rutile GeO<sub>2</sub> (P4<sub>2</sub>/mnm), applied [110]–[001] shear of +4.5%; PBEsol; calculated band gap: 1.13 eV; vs measured: unstrained GeO2 (rutile, P42/mnm): band gap 4.68 eV
Zr2I3Br3 (P-62m), no spin; HSEsol; calculated least direct gap: 0.97 eV; density: 4.39 g/cm³
CuAu-ordered GaAlAs<sub>2</sub>, +1.6% strain along [001], no Poisson relaxation; PBEsol; hole mass (harmonic mean over directions): 0.138 m_e; energy relative to the unstrained cell: 1.924 meV/atom; uniaxial stress, positive in tension: 1.703 GPa
Na<sub>5</sub>VO<sub>4</sub>F<sub>2</sub> (P2<sub>1</sub>/c); r2SCAN; volume: 14.4 Å³/atom
Ni<sub>2</sub>ZrSi<sub>2</sub> (I4/mmm); LDA; density of states within about 0.2 eV of the Fermi level: 0.566 states/eV per atom
NaLiBe<sub>2</sub>N<sub>2</sub> (Aea2); r²SCAN+rVV10; density: 1.97 g/cm³; energy above competing phases: 29 meV/atom; cohesive energy: 4.22 eV/atom
Lu3S4 (I4/mmm); r2SCAN; density: 7.10 g/cm³; energy above competing phases: 33 meV/atom; cohesive energy: 5.79 eV/atom; states at Fermi level: 0.21 per eV per atom
GdIrPt (Imma); r2SCAN; volume: 18.4 Å³/atom
Bi<sub>2</sub>As (P-3m1); vdW-DF3-opt2; density: 8.97 g/cm³; states at Fermi level: 0.13 per eV per atom
Rb3Fe2Br2Cl7 (C2/m); r²SCAN+U+rVV10; density: 3.49 g/cm³; energy above competing phases: -7 meV/atom
NaInSe2 (Fdd2); r²SCAN+rVV10; shear modulus: 13.4 GPa; Young's modulus: 33.3 GPa
B2 YCu; PBEsol; density of states within about 0.4 eV of the Fermi level: 0.709 states/eV per atom; shear modulus (Hill average): 38.25 GPa; Young's modulus (Hill average): 98.59 GPa; elastic constant C11: 124.8 GPa; elastic constant C12: 54.29 GPa; elastic constant C44: 40.39 GPa; vs measured: C11 116 GPa, C12 48.4 GPa (300 K, experiment quoted from Morris et al. 2004), C44 32.3 GPa (300 K, experiment quoted from Morris et al. 2004)
beta-TiCl<sub>3</sub> (P6<sub>3</sub>/mcm), transition: Néel; r²SCAN linear response; Curie-Weiss temperature by linear response: -538 K; magnon bandwidth by linear response: 818 meV; magnon speed by linear response: 371.0 km/s
ZnCoVO4 (Imma); r²SCAN+U; formation energy: -1.93 eV/atom
Na2(NO3)(OH) (P1); r²SCAN+rVV10; volume: 12.5 Å³/atom
Rb<sub>3</sub>ScP<sub>2</sub> (Ibam); HSE06; calculated least direct gap: 1.38 eV
cubic V<sub>3</sub>Si; PBEsol; lowest optical phonon at the zone centre (negative if imaginary): 95.67 cm⁻¹
YScTeSe (R3m); isotropic Eliashberg theory in PBEsol; superconducting temperature by isotropic Eliashberg theory: 0.1 K
UMn<sub>3</sub>B<sub>2</sub> (P6/mmm); r2SCAN; density: 9.96 g/cm³; energy above competing phases: 46 meV/atom; cohesive energy: 4.89 eV/atom; states at Fermi level: 0.58 per eV per atom
Sr2Ca2Pd (P4/mmm); r2SCAN; mean absorption of a small sphere in water from 700 to 1350 nm: 6.6 μm² per μm³; mean absorption of a small sphere in water from 400 to 700 nm: 60.8 μm² per μm³
GaAl4Ge3Te4 (Pmn21); r²SCAN+rVV10; exfoliation energy: 16.0 meV/Å²; exfoliation energy without the dispersion term: 3.7 meV/Å²
L12 Ni<sub>3</sub>Ge, [111] axis strained uniaxially by +1.6%; PBEsol (remark: doubtful); resistivity from phonons at 300 K (in the basal plane): 37.34 μΩ cm; resistivity from phonons at 300 K (along c): 39.53 μΩ cm; electron-phonon coupling constant λ: 0.104; electrons' mean free path at 300 K: 12.02 nm
LiSrP (P6<sub>3</sub>/mmc); G0W0 with spin-orbit coupling; calculated band gap: 2.48 eV
ZnTeO3 (Pbca); r2SCAN; volume: 14.4 Å³/atom; vs measured: volume 14.46 Å³/atom (diffraction)